When tetragonal cadmium gallate (space group No. 111) is calculated with r2SCAN, the computed Eg is 1.94 eV. Measurements on CdGa2O4 (Fd-3m) find a band gap of 3.5 eV (powder, diffuse reflectance).

When the (001) surface of AgZn2AlSe4 (space group I-42m) (ending in half a plane of Zn over 2 Se) is calculated with r2SCAN, the specific surface energy is 0.46 J/m^2.

When alpha-lithium nitride (+1% biaxial strain in the (0001) plane) is calculated with r2SCAN, the average high-frequency dielectric constant is 5.118 and the direction-averaged n(0) is 2.262. Experimentally, unstrained Li3N (P6/mmm) has a refractive index of 2.12 (at 589 nm, only one index listed).

We ran r2SCAN on tungsten at the silicon position (WSi) in a-Si–N–O (36.4 at.% Si, 18.2 at.% N and 45.5 at.% O) (mean over sites, Fermi level at the valence band's top, against bcc W and Si) (remark: the same calculation in HSE06 failed its lab check in oxides; a learned potential made the glass) and found that its defect formation energy (q = +2) is 2.98 eV, its defect formation energy (q = +1) is 2.96 eV, its defect formation energy (q = 0) is 4.68 eV and its defect formation energy (q = -1) is 7.60 eV.

We ran r2SCAN on Ca3Ga2O6 (space group I4/mmm) and found that its conduction-band effective mass parallel to the ab plane is 0.33 m_e and its electron effective mass along c is 1.1 m_e.

We ran r2SCAN on Y2HfS5 (space group Pnma) (at 300 K) and found that its wavenumber below which modes carry 50% of the heat in a polycrystal with 100 nm grains is 61 cm-1 and its wavenumber below which modes carry 90% of the heat in a polycrystal with 100 nm grains is 158 cm-1.

We ran r2SCAN on hexagonal N2Ti3Zn (space group No. 194) and found that its intrinsic resistivity at 300 K is 49.9 μΩ·cm.

We ran PBEsol + spin-orbit coupling on tetragonal Al3Au4 (space group No. 139) and found that its resistivity ρa at room temperature is 19 μΩ·cm and its c-axis resistivity at room temperature is 26 μΩ·cm.

We ran r²SCAN, with faces that a learned potential relaxed and DFT didn't on Zr3FeSi3 (space group C2/m) and found that its E_f (5 nm NP, from slabs relaxed by MLIP, not DFT) is -0.555 eV per atom.

We ran r2SCAN on orthorhombic Au2Pd6Ti (space group No. 69) and found that its L* (CIELAB colour) is 84, its colour parameter a* is -1, its CIE 1976 b* coordinate is -1 and its CIELAB chroma C* is 1.

We ran r2SCAN on Cu2HgSe2S (space group Cmc21) and found that its magnetic moment per atom is 0.00 μB per atom.

When a chemically disordered alloy of Cu2CdSi0.5Ge0.5S4 (space group No. 31) is calculated with HSE06, the computed fundamental gap including spin–orbit effects is 1.96 eV and the computed Eg bowing factor is 0.15 eV.

We ran r²SCAN+rVV10 shifted to the HSE06 gap on monoclinic Ag3Cl6Gd (space group No. 5) and found that its E_onset (direct absorption, α = 1/μm) is 3.97 eV, its computed absorption onset relative to the band gap is 0.17 eV, its E_onset (direct absorption, α = 10/μm) is 5.51 eV, its direct absorption coefficient at 589 nm is 0.00 per μm and its limiting efficiency of a 0.5-micrometre-thick solar cell based on the direct absorption spectrum is 0.0 %.

When monoclinic Ag3La4Ru2 (space group No. 15) is calculated with r2SCAN, the ⟨q_Bader⟩(La) is 1.19 e, the ⟨q_Bader⟩(Ru) is -1.20 e and the ⟨q_Bader⟩(Ag) is -0.79 e.

When orthorhombic Ba2Ge (space group No. 62) is calculated with r2SCAN, the average volume per atom is 39.0 A^3/atom. In experiments on it, the volume is 38.42 Å³/atom (diffraction).

When tetragonal Au6Pd (space group No. 123) is calculated with r2SCAN, the ε2^inter(0.5 eV) is 40, the ε2^inter(0.75 eV) is 28, the ε2^inter(1 eV) is 31, the ε2^inter(1.25 eV) is 18, the ε2^inter(1.5 eV) is 16 and the ε2^inter(2 eV) is 14.

We ran r2SCAN on orthorhombic Ag2BiO3 (space group No. 34) and found that its energy above hull (E_hull) is 0.0 meV/atom, its E_coh is 3.40 eV per atom, its volumetric mass density is 8.60 g/cm³ and its heat of formation with spin-orbit effects included is -0.559 eV per atom.

When orthorhombic AsGa2MnO8 (space group No. 65) is calculated with r²SCAN+U, the closest As–O contact distance is 1.82 Å, the closest Mn–O contact distance is 1.85 Å and the closest Ga–O contact distance is 1.92 Å.

When tetragonal Cu4FeSe4 (space group No. 121) is calculated with HSE06, the computed bandgap Eg for a single spin orientation is 1.35 eV.

When falottaite (MnC2O4·3H2O) is calculated with r²SCAN+U+rVV10, the electron density-of-states effective mass is 13 m_e, the effective density of states in the conduction band at room temperature is 1.2e+21 cm^-3, the separation between the lowest conduction band and the next one of the same spin is 0.00 eV, the valence band DOS mass is 22 m_e, the effective density of states at the valence band edge at room temperature is 2.5e+21 cm^-3 and the E(VB) − E(VB−1) in the spin channel of the valence-band maximum is 0.00 eV.

We ran r²SCAN+rVV10 on PtSi(101)/SiGe(110) (remark: this method failed a lab check: work of separation) and found that its ideal work of separation is 2.42 J/m^2.

We ran HSE06 on Mg substituting for In (site 1 of 3) in In3Ga3B2As8 (space group Pm) (1 in 6) and found that its computed largest energy gap near the Fermi level is 0.226 eV and its computed energy gap between occupied and unoccupied states is 0.000 eV.

When Na3Ag3CdCl8 (space group R-3m) is calculated with r²SCAN shifted to the HSE06 gap, the E_onset (direct absorption, α = 1/μm) is 5.01 eV, the computed absorption onset relative to the band gap is 0.86 eV, the E_onset (direct absorption, α = 10/μm) is 6.05 eV, the direct absorption coefficient at 589 nm is 0.00 per μm and the limiting efficiency of a 0.5-micrometre-thick solar cell based on the direct absorption spectrum is 0.0 %.

When V2Ir9Pt (space group P4/mmm) is calculated with r2SCAN, the bare plasma frequency ωpl is 5.06 eV, the RMS Fermi velocity is 4.24 ×10⁵ m/s, the ρ·λ is 9.30 ×10⁻¹⁶ Ω m², the min. plasma freq. is 3.68 eV, the largest intraband plasma frequency is 5.62 eV and the product of bulk resistivity and mean free path (ρ0λ) along the optimal axis is 7.66 ×10⁻¹⁶ Ω m².

We ran r²SCAN+rVV10 on trigonal AsGaGeSe (space group No. 156) and found that its electron density-of-states effective mass is 0.79 m_e, its effective density of states in the conduction band at room temperature is 1.8e+19 cm^-3, its energy separation to the next conduction band is 0.76 eV, its effective hole mass is 0.29 m_e, its valence band DOS mass is 0.77 m_e and its effective density of states at the valence band edge at room temperature is 1.7e+19 cm^-3.

We ran r2SCAN on monoclinic AuF6Sr (space group No. 12) and found that its energy above hull (E_hull) is 39 meV/atom, its E_coh is 3.57 eV per atom, its volumetric mass density is 5.81 g/cm³ and its heat of formation with spin-orbit effects included is -2.286 eV per atom.

When Na3BiO4 (space group P2/c) is calculated with r2SCAN, the energy above hull (E_hull) is 0.0 meV/atom, the E_coh is 3.64 eV per atom, the volumetric mass density is 5.48 g/cm³ and the heat of formation with spin-orbit effects included is -1.471 eV per atom. As measured, it has a formation enthalpy of -288 kcal/mol, or -1.56 eV/atom (298 K).

We ran HISS on cubic CuMgZnZr (space group No. 216) and found that its frequency of the lowest Γ-point optical mode (negative values denote imaginary frequencies) is 127.4 cm-1.

When monoclinic C10H14AgNO6S (space group No. 4) is calculated with r²SCAN+rVV10, the electron m* (∥ b) is 8.9 m_e and the [101]-direction electron mass is 11 m_e.

When BaSe3(001)/Y2Ti2O7(100) is calculated with r²SCAN+rVV10, the ideal work of separation is 1.00 J/m^2, the closest atomic contact across the interface is 2.60 Å and the interfacial dipole is -0.28 eV.

When Sr2MnSi2O7 (space group P-421m) is calculated with r²SCAN+U, the magnetic moment per atom is 0.00 μB per atom.

We ran vdW-DF3-opt2 on a (0001)-oriented surface of rhombohedral Mo4V (space group No. 166) (17.9 Å film) and found that its density of states N(E) averaged over approximately EF ± 0.2 eV is 0.763 states/eV per atom.